Calculations on orthorhombic Rh2Ga (space group Pnma) with r²SCAN yield a volume per atom of 13.7 Å^3/atom.
Calculations on orthorhombic Cs3GaTe4 (space group Imm2) with r²SCAN+rVV10 yield a volume per atom of 47.3 Å^3/atom.
Calculations on tetragonal BaCu6As4 (space group I4/mmm) with r²SCAN yield a volume per atom of 17.9 Å^3/atom.
Calculations on monoclinic silicon pyrophosphate (space group C2/c) with r²SCAN yield a volume per atom of 10.5 Å^3/atom. In experiments on SiP2O7 (P21/c), the volume is 10.88 Å³/atom (diffraction).
With r²SCAN, we obtain for orthorhombic YSn2 (space group Cmcm) a volume per atom of 26.4 Å^3/atom.
With PET-OMAD-S (machine-learned potential), we obtain for rhombohedral SnZrCl6 (space group R-3) a volume per atom of 27.3 Å^3/atom.
Calculations on cubic NaSrHfBiO6 (space group F-43m) with MS0 yield a volume per atom of 14.0 Å^3/atom.
With r²SCAN, we obtain for Pt5Cu6 (space group P1) a volume per atom of 13.4 Å^3/atom.